| Crystal | Space group | Case | Theory | Atomic volume [A^3/atom] | experiment |
|---|---|---|---|---|---|
| löllingite (iron diarsenide) | - | P = 8 GPa | r²SCAN | 14.3 | FeAs2 (Pnnm) at ambient pressure: volume 15.19 Å³/atom (diffraction) |
| GeSi2As3 | C2/m | - | r²SCAN | 24.5 | - |